Task: estimate the r2SCAN result for V3CAs (Cmcm).
Answer: ρλ along the worst axis 17.6 ×10⁻¹⁶ Ω m²

Q: What does r2SCAN+SOC give for Rb3CaMn2Br9 (P-3m1)?
A: The MAE per unit volume is -0.0048 MJ/m³ and the magneto-crystalline anisotropy energy E_MCA is -0.0072 meV per magnetic atom.

Task: estimate the r2SCAN result for SrPtAl2 (Cmcm).
Answer: intraband plasma frequency 4.29 eV, Fermi velocity vF (rms) 5.98 ×10⁵ m/s, bulk resistivity × electron mean free path 17.0 ×10⁻¹⁶ Ω m², minimum unscreened plasma frequency 3.39 eV, largest intraband plasma frequency 4.77 eV and resistivity scaling figure of merit ρλ for the best axis 14.2 ×10⁻¹⁶ Ω m²

Task: estimate the r2SCAN+U result for SrMn(PO4)2 (P-3).
Answer: elastic tensor component C11 150 GPa, elastic tensor component C12 17.2 GPa, elastic tensor component C13 43.3 GPa, elastic tensor component C33 87.9 GPa, elastic tensor component C44 50.9 GPa and elastic tensor component C14 7.7 GPa

Q: What does r2SCAN give for Li2PbTiO4 (Pmn2_1)?
A: The heat of formation is -2.39 eV/atom.

Q: What does r2SCAN give for Li2SrGeSe4 (I-42m)?
A: The calculated minimum direct energy gap is 1.69 eV.

Task: estimate the r2SCAN result for La4Au2O9 (P-42_1c).
Answer: heat of formation -2.60 eV/atom

Task: estimate the BEEF-vdW result for 1T-SiTe2 (P-3m1) (+2% uniaxial strain along [11-20]).
Answer: V/N 29.5 Å³ per atom

Q: What does PBEsol give for Mn5Ga2Ge (I-4m2) (remark: not the ground state)?
A: The heat of formation is -0.02 eV/atom.

Q: What does r2SCAN+D3(BJ) give for Hf2ReS3Se3 (Cm)?
A: The average Hf-site bond length (6 nearest neighbors) is 2.583 angstrom.

Task: estimate the r2SCAN result for Cu3ScO6 (Cmmm).
Answer: shear modulus G 80 GPa and Young's modulus 211 GPa

Task: estimate the AFQMC on cohesion (against r2SCAN) result for Zn2PN3 (Cc).
Answer: change in cohesive energy on going from DFT to auxiliary-field QMC 0.03 eV/atom

Experimentally, Cs2AgInCl6 (Fm-3m) has a volume of 28.68 Å³/atom (213 K, diffraction).
Q: What does HSEsol give for Cs2AgInCl6 double perovskite?
A: The V/N is 28.1 Å³ per atom.

Task: estimate the vdW-DF-cx result for Nb3Rh (Fm-3m).
Answer: electronic DOS in a window of about ±0.2 eV centered on the Fermi energy 0.670 states/eV per atom and ⟨vF⟩ 3.629 10⁵ m/s

Task: estimate the r2SCAN+SOC result for PtSnSe (Pca2_1) (remark: The undoped crystal's own electrons and holes change the coefficient by 10 μV/K or more up to 10¹⁹ per cm³ at 600 K and up to 10²⁰ at 900 K, and the second set's often at heavier doping and lower temperature too. Those values, of which some even have their sign reversed, hang on the gap, and on giving electrons and holes the same relaxation time. r2SCAN usually makes a gap too narrow. HSE06 gives these bands a gap of 0.67 eV).
Answer: intrinsic conductivity normalised by the relaxation time τ at room temperature 0.00044 ×10¹⁸ per Ω m s, intrinsic conductivity normalised by the relaxation time τ at 600 K 0.12 ×10¹⁸ per Ω m s and intrinsic conductivity normalised by the relaxation time τ at 900 K 1.0 ×10¹⁸ per Ω m s

Q: What does r2SCAN+U give for Ni2W2O9 (Cmc2_1)?
A: The maximum local moment m_max is 1.86 Bohr magnetons, the saturation magnetization is 0.00 T and the energy gain of the FM state over the most stable alternative spin configuration is -87 meV per magnetic atom.

Task: estimate the r2SCAN result for Ti3Rh2Pd2 (C2/m).
Answer: ρλ along the worst axis 20.2 ×10⁻¹⁶ Ω m²

Q: What does r2SCAN give for LaSc3(BO3)4 (C2/c) (at 600 K)?
A: The wavenumber below which vibrational modes carry 50% of the heat current is 103 1/cm and the wavenumber below which vibrational modes carry 90% of the heat current is 392 1/cm.

Task: estimate the r2SCAN+D3(BJ) result for N on the O site in FrNbOBr4 (C2) (1 of 5 replaced).
Answer: M_tot per cell 1 Bohr magnetons and largest single-site spin moment (m_max) 0.480 Bohr magnetons

Q: What does r2SCAN+rVV10 give for Si–As–Se glass (16 at.% Si, 22 at.% As and 62 at.% Se) (remark: a learned potential made the glass; its conductivities tend to be high)?
A: The glass-limit thermal conductivity at room temperature from Cahill's formula is 0.25 W/m·K, the Cahill–Pohl κ_min(T → ∞) is 0.26 W/m·K, the longitudinal wave velocity is 2.17 km/s and the transverse elastic wave velocity is 1.16 km/s.

Task: estimate the r2SCAN result for ZrPd8 (I4/mmm).
Answer: unscreened Drude ħω_p 4.92 eV, lowest principal unscreened plasma frequency 4.69 eV, position of the lowest plasmon resonance 8.66 eV, plasmonic figure of merit −ε′/ε″ at 633 nm 0.04, solar absorptance of an opaque sample 37 % and luminous transmittance of a 10 nm thick film 22 %

Q: What does r2SCAN give for CdSeO4·H2O (P2_1/c) (at T = 300 K)?
A: The lattice contribution to the thermal conductivity along a within one grain of size 100 nm is 1.3 W/m·K, the lattice thermal conductivity along the b axis within a single 100 nm grain is 1.4 W/m·K and the phonon thermal conductivity in the c direction inside one 100 nm grain is 0.98 W/m·K.

Task: estimate the r2SCAN+rVV10 result for Ba8As5Se (I-4).
Answer: selenium electric field gradient (Vzz) 3.37 ×10²¹ V/m² and ηQ(Se) 0.00

Task: estimate the r2SCAN result for Na2BrI (Imma).
Answer: V/N 29.9 Å³ per atom